Calculated properties

Within revTPSS, AlB2-type ScB2 [P6/mmm] is found to have a G (polycrystalline average) of 207 GPa, a polycrystalline Young's modulus E of 461 GPa, a polycrystalline Poisson's ratio ν of 0.114, an elastic tensor component C11 of 514 GPa, an elastic tensor component C12 of 48.0 GPa and an elastic tensor component C13 of 72.7 GPa. Experiment gives it a Young's modulus of 480 GPa (experiment quoted from Levchenko et al.).
Within MS2, zinc blende SiC is found to have a G (polycrystalline average) of 200 GPa, a polycrystalline Young's modulus E of 465 GPa, a polycrystalline Poisson's ratio ν of 0.162, an elastic tensor component C11 of 413 GPa, an elastic tensor component C12 of 138 GPa and an elastic tensor component C13 of 138 GPa. Experimentally, SiC (F-43m) has a shear modulus of 168 GPa (β, ZnS type), a Young's modulus of 470 GPa (sphalerite), a Poisson's ratio of 0.21 (β, ceramic), a C11 of 390 GPa (cubic) and a C12 of 142 GPa (cubic).
MgIn2S4 [Imma] was studied in HSE06 hybrid DFT, where its G (polycrystalline average) equals 29.6 GPa, its polycrystalline Young's modulus E equals 78.5 GPa and its polycrystalline Poisson's ratio ν equals 0.326.
Within r²SCAN+rVV10, MnCsBr3 [P6_3/mmc] is found to have a G (polycrystalline average) of 9.11 GPa, a polycrystalline Young's modulus E of 23.5 GPa, a polycrystalline Poisson's ratio ν of 0.293, an elastic tensor component C11 of 35.2 GPa, an elastic tensor component C12 of 12.1 GPa and an elastic tensor component C13 of 7.4 GPa.
AlScO3 perovskite was studied in vdW-DF2, where its G (polycrystalline average) equals 110 GPa, its polycrystalline Young's modulus E equals 277 GPa, its polycrystalline Poisson's ratio ν equals 0.262, its elastic tensor component C11 equals 399 GPa, its elastic tensor component C12 equals 138 GPa and its elastic tensor component C13 equals 112 GPa. In the lab, it shows a shear modulus of 140 GPa (perovskite, isotropic aggregate).
rutile-type FeF2 was studied in B3LYP, where its G (polycrystalline average) equals 35.0 GPa, its polycrystalline Young's modulus E equals 94.1 GPa, its polycrystalline Poisson's ratio ν equals 0.344, its elastic tensor component C11 equals 121 GPa, its elastic tensor component C12 equals 89.8 GPa and its elastic tensor component C13 equals 81.2 GPa. Experiment gives FeF2 (P42/mnm) a C11 of 121.1 GPa (298 K), a C12 of 98.7 GPa (at 1.5 K) and a C13 of 93.04 GPa (1.5 K).
Ni3Ce7 [P6_3mc] was studied in vdW-DF-cx (remark: it relaxed far from the starting structure), where its G (polycrystalline average) equals 16.9 GPa, its polycrystalline Young's modulus E equals 46.5 GPa, its polycrystalline Poisson's ratio ν equals 0.373, its elastic tensor component C11 equals 79.9 GPa, its elastic tensor component C12 equals 49.3 GPa and its elastic tensor component C13 equals 49.2 GPa.
Within DFT-LDA, hexagonal close-packed Zn is found to have a G (polycrystalline average) of 46.9 GPa, a polycrystalline Young's modulus E of 121 GPa, a polycrystalline Poisson's ratio ν of 0.293, an elastic tensor component C11 of 211 GPa and an elastic tensor component C12 of 64.4 GPa. In experiments on Zn (P63/mmc), the shear modulus is 41.9 GPa (hcp, polycrystal, 293 K), the Young's modulus is 108 GPa (298 K), the Poisson's ratio is 0.25 (hcp), the C11 is 161 GPa (hexagonal, single crystal, 298 K, adiabatic) and the C12 is 34.2 GPa (hcp, single crystal, 298 K).